Fe4NbSn2Ti (P4/mmm, No. 123) by r2SCAN meta-GGA → cell volume per atom 14.7 A^3/atom
beta-Cl4Se by r²SCAN+D3 → cell volume per atom 26.8 A^3/atom [measured: volume = 27.18 Å³/atom (diffraction)]
Fe3InRh4 (P4/mmm, No. 123) by r2SCAN meta-GGA → cell volume per atom 14.2 A^3/atom
AgLiP2 (Cc, No. 9) by MACE-MPA-0 (machine-learned potential) (remark: doubtful) → cell volume per atom 17.9 A^3/atom